At the r2SCAN meta-GGA level, orthorhombic Ag$_3$ClF$_2$ (space group Pmmn) shows a hydrostatic bulk modulus of 55.8 GPa. According to r2SCAN+U, monoclinic MgTi$_5$O$_{10}$ (space group P2$_1$/m) has a hydrostatic bulk modulus of 182 GPa. According to r2SCAN meta-GGA, tetragonal ordered Ba$_{0.1875}$Sr$_{0.0625}$Ca$_{0.75}$ (space group P4/mmm) has a hydrostatic bulk modulus of 13.6 GPa. According to r2SCAN meta-GGA, millerite (NiS) (space group R3m) has a hydrostatic bulk modulus of 73.7 GPa. In the lab, it shows a bulk modulus of 111 GPa (single crystal, single-crystal X-ray diffraction to 34.7 GPa). According to r2SCAN+rVV10, SrSnS2 (space group P4/mmm) has a hydrostatic bulk modulus of 57.7 GPa. According to r2SCAN meta-GGA, tetragonal ordered W$_{0.75}$Mo$_{0.25}$Cr (space group P4/mmm) has a hydrostatic bulk modulus of 278 GPa. According to r2SCAN+rVV10, tetragonal Ga$_2$S$_3$ (space group I4$_1$md) has a hydrostatic bulk modulus of 34.1 GPa. In experiments on Ga2S3 (Cc), the bulk modulus is 49 GPa (powder, high-pressure X-ray diffraction data of Lai et al.).